ZnS (4H, P63mc, Z = 4) | measured | unit cell volume 157 Å³
C8H4Cu3IN8 (C2/m, 96 atoms per cell, 100 K, diffraction) | measured | unit cell volume 1135 Å³
MnGa2Se4 (I-4, Z = 2, diffraction) | measured | unit cell volume 346.7 Å³
EuCo2Ge2 (CeAl2Ga2 type, I4/mmm, 10 atoms per cell) | measured | unit cell volume 170.3 Å³
Fe2NiP (rhabdite, Ni3P type, I-4, 32 atoms per cell, single crystal, natural meteorite crystal, X-ray diffraction) | measured | unit cell volume 364.6 Å³
Na2SO3 (P-3, 12 atoms per cell, diffraction) | measured | unit cell volume 157.2 Å³
AgNMn3 (Pm-3m, 5 atoms per cell) | measured | unit cell volume 65.21 Å³
BaHgS2 (Pmc21, 16 atoms per cell, 296 K, diffraction) | measured | unit cell volume 445.7 Å³
LiGe (I41/a, Z = 16) | measured | unit cell volume 549.5 Å³
H9C4N (Pbca, Z = 8, 207 K, diffraction) | measured | unit cell volume 940.5 Å³
PbMoO4 (wulfenite, I41/a, Z = 4) | measured | unit cell volume 358.4 Å³
TmRu2 (MgZn2 type (C14), P63/mmc, Z = 4) | measured | unit cell volume 207 Å³
C3H6O3N4 (Pnma, 64 atoms per cell, 173 K, diffraction) | measured | unit cell volume 613.9 Å³
B (α-rhombohedral, R-3m, hexagonal axes, 36 atoms per cell, hexagonal cell) | measured | unit cell volume 262.2 Å³
C8H10CdK2N2 (C2/c, 92 atoms per cell, 170 K, diffraction) | measured | unit cell volume 1327 Å³
CdAs2 (I4122, 12 atoms per cell) | measured | unit cell volume 296 Å³
C3H6P6ON7Cl9 (P-1, 64 atoms per cell, 120 K, diffraction) | measured | unit cell volume 1081 Å³
HfBe5 (CaZn5 type, P6/mmm, 6 atoms per cell, X-ray diffraction) | measured | unit cell volume 61.79 Å³
Ba2YIrO6 (Fm-3m, Z = 4) | measured | unit cell volume 582.2 Å³
CsClO4 (H0_5 type, cubic, F-43m, 24 atoms per cell, 513 K) | measured | unit cell volume 510.1 Å³
TbAuCu4 (AuBe5 type, F-43m, 24 atoms per cell, 298 K, annealed at 500 C, value read from a graph, X-ray powder diffraction) | measured | unit cell volume 363.1 Å³
AgTe6Mo6 (C2/m, 26 atoms per cell, diffraction) | measured | unit cell volume 640.4 Å³
Zn2PHO5 (P21212, 36 atoms per cell, diffraction) | measured | unit cell volume 402.3 Å³
Sr2IrO4 (I41/acd, Z = 8) | measured | unit cell volume 778.6 Å³
V2O3 (R-3c, hexagonal axes, Z = 6, diffraction) | measured | unit cell volume 296.5 Å³
Ni (face-centred cubic, Fm-3m, 4 atoms per cell, 300 K, powder X-ray diffraction) | measured | unit cell volume 43.74 Å³
BaLi2MnV2O8 (P-3, Z = 1, 293 K, diffraction) | measured | unit cell volume 176.9 Å³
ZnTeO3 (Pbca, Z = 8, diffraction) | measured | unit cell volume 578.5 Å³
Ce3PdIn11 (P4/mmm, Z = 1) | measured | unit cell volume 371.5 Å³
Mo3S7Cl4 (P21/c, Z = 4, diffraction) | measured | unit cell volume 1333 Å³
Rb2NbF6 (P-3m1, Z = 1, 293 K, diffraction) | measured | unit cell volume 153.2 Å³
ReOF4 (C2/c, 96 atoms per cell, diffraction) | measured | unit cell volume 1424 Å³